First-principles data

- SrScPd2Al4 (Amm2): r2SCAN compression modulus 72 GPa
- Ca2RuCu3Ga4 (P-4m2): r2SCAN 11 component of the elastic stiffness tensor in Voigt notation 127 GPa, 12 component of the elastic stiffness tensor in Voigt notation 56.6 GPa, 13 component of the elastic stiffness tensor in Voigt notation 77.1 GPa, 33 component of the elastic stiffness tensor in Voigt notation 129 GPa, 44 component of the elastic stiffness tensor in Voigt notation 47.3 GPa, 66 component of the elastic stiffness tensor in Voigt notation 50.0 GPa
- monoclinic BaBiC₂O₆ (C2/c, no. 15): r2SCAN first-neighbor distance r(C–O) 1.26 angstrom, first-neighbor distance r(Bi–O) 2.32 angstrom, first-neighbor distance r(Ba–O) 2.67 angstrom
- tetragonal Cu₃O₄Sr (P4/mmm, no. 123): r2SCAN compression modulus 99 GPa
- tetragonal I₄SeTl₆ (P4/mnc, no. 128): optB88-vdW average volume per atom 38.1 Å3/atom [observed: volume 37.04 Å³/atom (diffraction)]
- tetragonal GeHf₂ (I4/mcm, no. 140), -1% biaxial strain in the (001) plane: LDA density of states within about 0.2 eV of the Fermi energy 0.427 states/eV per atom
- rhombohedral Cl₆GeK₂Zn (R3, no. 146), +3% biaxial strain in the (10-10) plane, other dimensions held: r2SCAN lowest ω_opt(Γ) (< 0 if imaginary) 28.24 1/cm
- rhombohedral O₆SbSr₂Tl (R3̄, no. 148), substitutional Al on the Tl site, 1 in 4: r²SCAN+rVV10 ΔE_sub -6.06 eV
- monoclinic Cu₃In₃O₈ (P2₁/c, no. 14), at 600 K: r2SCAN lattice thermal conductivity along the a axis within a single 100 nm grain 3.4 W/m-K, lattice contribution to the thermal conductivity along b within one grain of size 100 nm 2.7 W/m-K, intragranular κ_lat along the c axis (grain size 100 nm) 2.8 W/m-K
- trigonal Nb₂S₈TiV (P3̄m1, no. 164): r2SCAN density of states within about 0.4 eV of the Fermi energy 0.476 states/eV per atom, spin polarization P close to the Fermi level 30.71 %, maximum atom-resolved spin moment 1.208 Bohr magnetons
- rhombohedral C₂H₃O₃PPb (R3̄, no. 148): HSE06 theoretical band gap E_g 5.07 eV
- orthorhombic AlTaTi₂ (Cmcm, no. 63): r2SCAN 11 component of the elastic stiffness tensor in Voigt notation 213 GPa, 12 component of the elastic stiffness tensor in Voigt notation 104 GPa, 13 component of the elastic stiffness tensor in Voigt notation 95.1 GPa, 22 component of the elastic stiffness tensor in Voigt notation 239 GPa, 23 component of the elastic stiffness tensor in Voigt notation 77.6 GPa, 33 component of the elastic stiffness tensor in Voigt notation 274 GPa
- orthorhombic Ag₅Ba₂Ga₅ (Amm2, no. 38): r2SCAN imaginary part of the dielectric constant due to interband transitions at 3 eV 13, imaginary part of the dielectric constant due to interband transitions at 5 eV 4.5
- Hf2Zr3TiN6 (C2/m): r2SCAN compression modulus 268 GPa
- orthorhombic Ca₂GeS₃ (Immm, no. 71): r²SCAN shifted to the HSE06 gap long-wavelength refractive index 2.77, optical dielectric constant 7.69, n at 589 nm 3.39, optical birefringence (λ → ∞) 0.495, birefringence at a wavelength of 589 nm 1.539, E_onset (direct absorption, α = 1/μm) 2.34 eV
- BaPt2Zn3 (C2/m): r2SCAN mean Bader charge on barium atoms 1.30 e, mean Bader charge on platinum atoms -1.19 e, mean Bader charge on zinc atoms 0.36 e